Q: What does HSE06 give for V4SiTe4S4 in F-43m?
A: The calculated band gap is 0.89 eV.

Task: estimate the r2SCAN result for CaBiO3 in C2/c.
Answer: calculated band gap 1.28 eV

Q: What does r²SCAN+U give for Ba24Mn7GaO40 in I-4m2?
A: The calculated band gap is 0.94 eV.

Task: estimate the HSE06 result for m-lithium zirconate.
Answer: calculated band gap 5.60 eV
When it is measured, the smallest direct gap is 5.5 eV (powder, UV-vis diffuse reflectance).

Task: estimate the HSE06 result for thallium gallium telluride in I4/mcm.
Answer: calculated band gap 0.90 eV
As measured, TlGaTe2 (I4/mcm) has a band gap of 1.2 eV (indirect).

Task: estimate the HSE06 result for Zr2In(10-10) surface in P6_3/mmc (8.7 Å slab).
Answer: calculated band gap 0.00 eV

Q: What does HSE06 give for C23H30O9 in P1?
A: The calculated band gap is 4.99 eV.

Task: estimate the PBEsol result for ruthenium(III) oxide in Cmcm (lattice fixed to that of Fe2O3).
Answer: calculated band gap 0.00 eV

Task: estimate the Hartree-Fock result for Ag2FeSiS4 in Fmm2.
Answer: calculated band gap 9.55 eV

Q: What does r2SCAN give for La2Ni3In5 in Cmc2_1?
A: The calculated band gap is 0.00 eV.

Q: What does DD-RSH-CAM with spin-orbit coupling give for ZrSeS in P3m1 (based on the r²SCAN-rVV10 crystal structure)?
A: The calculated band gap is 1.27 eV.
As measured, ZrSeS (P-3m1) has a band gap of 1.46 eV (single crystal, n-type, approximate).

Q: What does r2SCAN give for Fe2CoAl in Immm?
A: The calculated band gap is 0.00 eV.

Task: estimate the HSE06 result for RbScO2 in P6_3/mmc.
Answer: calculated band gap 5.09 eV

Q: What does DD-RSH-CAM with spin-orbit coupling give for LiYF4 in I41/a (on the r2SCAN structure)?
A: The calculated band gap is 14.20 eV.
Measurements on it find a band gap of 10.0 eV (scheelite).

Q: What does vdW-DF3-opt2 give for CoP3 in Im-3?
A: The calculated band gap is 0.00 eV.
Experiment gives it an optical gap of 0.45 eV (at an unstated temperature).

Q: What does LMBJ give for Hf2ZrTiO8 in Cmm2 (+2.4% (001) biaxial strain)?
A: The calculated band gap is 3.63 eV.

Task: estimate the vdW-DF-C09 result for Na2SiMoN4 in I-4 (+1.5% (001) biaxial strain).
Answer: calculated band gap 2.15 eV

Task: estimate the HSE06 result for zinc-blende beryllium sulfide in F-43m.
Answer: calculated band gap 4.07 eV
Measurements on it find a band gap of 5.5 eV.

Q: What does SCAN give for germanium diphosphide in Pa-3?
A: The calculated band gap is 0.00 eV.

Q: What does r2SCAN give for Cd3SbBr3 in Pm (lattice fixed to that of Cd3SbI3)?
A: The calculated band gap is 0.81 eV.

Q: What does HSE06 give for PaSbS4 in C2/m?
A: The calculated band gap is 1.85 eV.

Task: estimate the r²SCAN+D3(BJ) result for CBr3F3Ge in C2/m (at 2 GPa).
Answer: calculated band gap 3.72 eV

Task: estimate the r2SCAN result for Hf3Ru2Ni in I4/mmm (I4/mmm ordering, 67% unlike pairs).
Answer: calculated band gap 0.00 eV

Task: estimate the PBEsol+DMFT result for TaIrRhIn in I-4m2.
Answer: calculated band gap 0.00 eV

Task: estimate the r²SCAN+rVV10 result for Sr2SnGeSe5 in Cmc2_1.
Answer: calculated band gap 0.00 eV

Task: estimate the AM05 result for TaCo2B4 in Immm.
Answer: calculated band gap 0.00 eV

Task: estimate the HSEsol result for ZrTiCu4In2 in P4/mmm.
Answer: calculated band gap 0.00 eV

Q: What does HSE06+D3(BJ) give for C12H12O4 in C2/m (at 3 GPa)?
A: The calculated band gap is 5.88 eV.

Task: estimate the HSE06 result for CuPtS4 in C2/c.
Answer: calculated band gap 0.76 eV

Task: estimate the HSE06 result for Ga8Ge2As8H9Cl8F in P3m1.
Answer: calculated band gap 1.56 eV

Task: estimate the G0W0 with spin-orbit coupling result for CsNbSBr4 in C2.
Answer: calculated band gap 3.38 eV

Q: What does HSE06 give for KLi6PtO6 in R-3m?
A: The calculated band gap is 0.00 eV.